DFT results

compound & space group & functional & volume [A^3/atom] & measured \\
\hline
orthorhombic TiAlSi & No. 63 & DFT (r2SCAN) & 14.9 & - \\
hexagonal BaPbSe2 & No. 194 & HSE12+SOC & 32.6 & - \\
tetragonal VNi2Al & No. 123 & MS-PBEl & 11.8 & - \\
hexagonal PtPb & No. 194 & PET-OMATPES (a learned potential that was trained on r2SCAN), at its own relaxed structure and not DFT's & 22.4 & volume 21.49 Å³/atom (diffraction) \\